## K2S2O5 (P21/m), under biaxial strain of -2.25% in the (001) plane, other dimensions fixed
DFT (PBEsol) results
calculated bandgap: 3.4 eV

## (010) KTl2Br3 surface (Immm), 16.4 Å thick layer
r2SCAN meta-GGA results
calculated bandgap: 3.4 eV

## SrGaSbO5 (C2/c)
r2SCAN meta-GGA results
calculated bandgap: 3.0 eV

## Be2Mg2OTe3 (P-4m2)
HSE06 hybrid DFT results
calculated bandgap: 1.8 eV

## MgB2S4 (P42/m)
HSE06 hybrid DFT results
calculated bandgap: 3.7 eV

## RbHSeO4 (P1)
HSE06 hybrid DFT results
calculated bandgap: 6.0 eV

## Ba2Al3InO8 (P3)
DFT (PBEsol) results
calculated bandgap: 2.9 eV

## AuCd2InSe4 (I-42m)
DFT (PBEsol) results
calculated bandgap: 0.0 eV

## LiScNiSi (F-43m), +2.4% biaxial strain in the (001) plane, other dimensions held
BLYP results
calculated bandgap: 0.6 eV

## Ni2PdSi (Cmcm)
HSE06 hybrid DFT results
calculated bandgap: 0.0 eV

## Pt3Al (Pmmn)
r2SCAN meta-GGA results
calculated bandgap: 0.0 eV

## MoWV8 (P-1)
HSE06 hybrid DFT results
calculated bandgap: 0.0 eV

## Y2RuO6 (C2)
r2SCAN meta-GGA results
calculated bandgap: 0.0 eV

## FeCoPt (Pnma), on the lattice of FeCoNi
HSE06 hybrid DFT results
calculated bandgap: 0.0 eV

## W3MoS4O4 (Pm), -3% uniaxial strain along [100]
DFT-LDA results
calculated bandgap: 0.9 eV

## CoRh2Te2 (Ibam)
HSE06 hybrid DFT results
calculated bandgap: 0.0 eV

## sarrabusite (Pb5Cu(SeO3)4Cl4)
r2SCAN meta-GGA results
calculated bandgap: 1.3 eV

## VZr2Se3S3 (P1)
HSE12s results
remark: doubtful
calculated bandgap: 0.5 eV

## In5P2As3 (I-4m2)
HSE06 hybrid DFT results
calculated bandgap: 0.7 eV
experiment: In5P2As3 (alloy, F-43m): band gap = 0.79 eV (film, 77 K, photoluminescence)

## CoNi4Cu (P4/mmm)
HSE06 hybrid DFT results
calculated bandgap: 0.0 eV

## (110) HfFeRhAl surface (F-43m), 6.5 Å thick layer
DFT (PBEsol) results
calculated bandgap: 0.0 eV

## Ba3BiTe (P21/m)
HSE06 hybrid DFT results
calculated bandgap: 0.0 eV

## Rb2ZnO2 (P21/c)
r2SCAN meta-GGA results
calculated bandgap: 2.0 eV

## AuI2 (P-1)
HSE06 hybrid DFT results
calculated bandgap: 0.5 eV